Crystal; Symmetry; Case; Theory; Remark; Formation energy per atom [eV per atom]; measured
LiCa2Ge3; Pnnm; -; r²SCAN; -; -0.65; -
Ag8AuF6; P-3; -; r²SCAN; -; -0.86; -
C6H4I2N2O2; P21/c; -; r2SCAN+rVV10; -; 0.03; -
W3(PO4)2(P2O7)3; P-3c1; -; r2SCAN+rVV10; -; -2.16; -
BeCu2PbSe4; Ama2; -; r²SCAN; -; -0.40; -
Sr2(OH)2BrCl; P3m1; -; r²SCAN; -; -2.28; -
In4Se5S3; Cm; Cm order with 33% unlike pairs; r²SCAN; doubtful: it includes the strain energy of another functional's geometry; -0.52; -
IrAsS; R3m; -; r2SCAN+D4; -; -0.40; -
BaCaMg4Sb4; Cmmm; 1 + 1 superlattice; r2SCAN+D3(BJ); -; -0.79; -
Na7Ta(SO4)6; R-3; -; r²SCAN; -; -1.94; -
tetragonal YNbO4; I41/a; -; PBEsol; -; -3.30; -
NiRhPd; Pmm2; -; r²SCAN; -; 0.05; -
RbMn(SO4)2; C2/m; -; r2SCAN+U; -; -1.84; -
Rb3TaTe2Se2; Fmm2; -; r2SCAN+rVV10; -; -1.14; -
In4BP3Sb2; Cm; -; mBEEF; doubtful: it includes the strain energy of another functional's geometry; -0.09; -
NbB2 (niobium diboride); I41/amd; -; r²SCAN; -; -0.74; NbB2 (P6/mmm): formation enthalpy -219 kJ/mol, or -0.7566 eV/atom (298 K, calorimetry)